| Crystal | Space group | Method | Remark | Result | measured |
|---|---|---|---|---|---|
| Ca4IrO6 | R-3c, #167 | hybrid DFT (HSE06) | - | largest atomic moment 0.50 μB; magnetisation 0.08 T; lead of parallel spins over the best other order 0.0 meV per magnetic atom | ordered moment 0.42 μB (for Ir, taking the moments' arrangement from a calculation, at 4 K, by neutron diffraction, on a powder) |
| ZrVGe | P4/nmm | DFT (r2SCAN) | - | largest atomic moment 0.93 μB; magnetisation 0.00 T; size of the spin polarisation at Fermi level 0.0 %; lead of parallel spins over the best other order -12 meV per magnetic atom | - |
| CeOsSi2 | Immm, #71 | DFT (PBE) | - | largest atomic moment 0.31 μB; magnetisation 0.03 T; size of the spin polarisation at Fermi level 23 %; lead of parallel spins over the best other order 1 meV per magnetic atom | - |
| As2Ni2O11Sr4 | R-3m, #166 | DFT (r2SCAN) | - | largest atomic moment 1.48 μB; magnetisation 0.00 T; lead of parallel spins over the best other order -226 meV per magnetic atom | - |
| La2MnNiO6 | Fm-3m, #225 | DFT (r2SCAN) | - | largest atomic moment 2.63 μB; magnetisation 0.51 T; lead of parallel spins over the best other order 18 meV per magnetic atom | La2MnNiO6 (B-site ordered monoclinic double perovskite, P21/c): saturation moment per atom 0.425 μB (ceramic, 10 K, SQUID-VSM magnetometry); La2MnNiO6 (double perovskite): ordered moment 3 μB (ceramic, for Mn, neutron diffraction) |
| Co2O5Sr2 | Pm, #6 | r²SCAN+U | - | largest atomic moment 2.92 μB; magnetisation 0.00 T; size of the spin polarisation at Fermi level 74 %; lead of parallel spins over the best other order -38 meV per magnetic atom | SrCoO2.5 (Ima2): ordered moment 3.12 μB (for Co, give or take 0.13, the larger of two, on the octahedral site, at 10 K, by neutron diffraction, on a powder) |
| BaO3V | Pm-3m, #221 | DFT (r2SCAN) | - | largest atomic moment 0.87 μB; magnetisation 0.19 T | - |
| CuKNi2S4 | I-4m2, #119 | DFT (r2SCAN) | - | largest atomic moment 0.96 μB; magnetisation 0.00 T; size of the spin polarisation at Fermi level 0.0 %; lead of parallel spins over the best other order -54 meV per magnetic atom | - |
| CrF4Tl | P4/mmm, #123 | DFT (r2SCAN) | - | largest atomic moment 2.36 μB; magnetisation 0.00 T; lead of parallel spins over the best other order -44 meV per magnetic atom | - |
| F2NRu | C2221, #20 | DFT (r2SCAN) | - | largest atomic moment 0.31 μB; magnetisation 0.00 T; lead of parallel spins over the best other order -2 meV per magnetic atom | - |
| EuF3 | P63/mmc | DFT (r2SCAN) | the magnetic order is undecided | largest atomic moment 5.92 μB; magnetisation 1.42 T; lead of parallel spins over the best other order 0.0 meV per magnetic atom | - |
| GaY | Cmcm, #63 | r²SCAN+rVV10 | - | largest atomic moment 0.10 μB; magnetisation 0.06 T; size of the spin polarisation at Fermi level 42 %; lead of parallel spins over the best other order 11 meV per magnetic atom | - |
| double perovskite Ba2GdO6Ta | I4/m, #87 | DFT (r2SCAN) | - | largest atomic moment 6.84 μB; magnetisation 0.53 T; lead of parallel spins over the best other order 0.0 meV per magnetic atom | - |
| CuMnO6Te | C2, #5 | DFT (r2SCAN) | - | largest atomic moment 2.43 μB; magnetisation 0.24 T | - |
| Ga2GeMnSr | P4/nmm, #129 | DFT (r2SCAN) | - | largest atomic moment 3.90 μB; magnetisation 0.00 T; size of the spin polarisation at Fermi level 0.0 %; lead of parallel spins over the best other order -231 meV per magnetic atom | - |
| IrMn2O6Ti | R3, #146 | r²SCAN+U | - | largest atomic moment 4.01 μB; magnetisation 0.96 T; size of the spin polarisation at Fermi level 100 % | - |
| Ti3Fe4Ge4 | Immm | DFT (r2SCAN) | - | largest atomic moment 2.38 μB; magnetisation 0.00 T; size of the spin polarisation at Fermi level 0.0 %; lead of parallel spins over the best other order -21 meV per magnetic atom | - |
| CuFeCl4 | C2221 | r²SCAN+U+rVV10 | - | largest atomic moment 3.58 μB; magnetisation 0.00 T; lead of parallel spins over the best other order -2.3 meV per magnetic atom | - |
| FeLi4Ni3O8 | R-3m, #166 | r²SCAN+U | - | largest atomic moment 3.97 μB; magnetisation 0.17 T; size of the spin polarisation at Fermi level 100 %; lead of parallel spins over the best other order -35 meV per magnetic atom | - |
| CsF5Ni2O | I-4m2, #119 | r²SCAN+U | the magnetic order is undecided | largest atomic moment 1.49 μB; magnetisation 0.36 T; size of the spin polarisation at Fermi level 100 %; lead of parallel spins over the best other order 4 meV per magnetic atom | - |
| CoFeVO5 | P-1 | r²SCAN+U | - | largest atomic moment 3.96 μB; magnetisation 0.39 T; lead of parallel spins over the best other order -53 meV per magnetic atom | - |
| Be3Co | Pm-3m, #221 | DFT (r2SCAN) | - | largest atomic moment 1.17 μB; magnetisation 0.00 T; size of the spin polarisation at Fermi level 0.0 %; lead of parallel spins over the best other order -72 meV per magnetic atom | - |
| TlCuFe2S4 | Fmm2 | HSE06+D3 | - | largest atomic moment 3.63 μB; magnetisation 0.00 T; lead of parallel spins over the best other order -326 meV per magnetic atom | - |
| O3ScU | Pnma, #62 | r²SCAN+U | - | largest atomic moment 2.38 μB; magnetisation 0.00 T; lead of parallel spins over the best other order -12 meV per magnetic atom | - |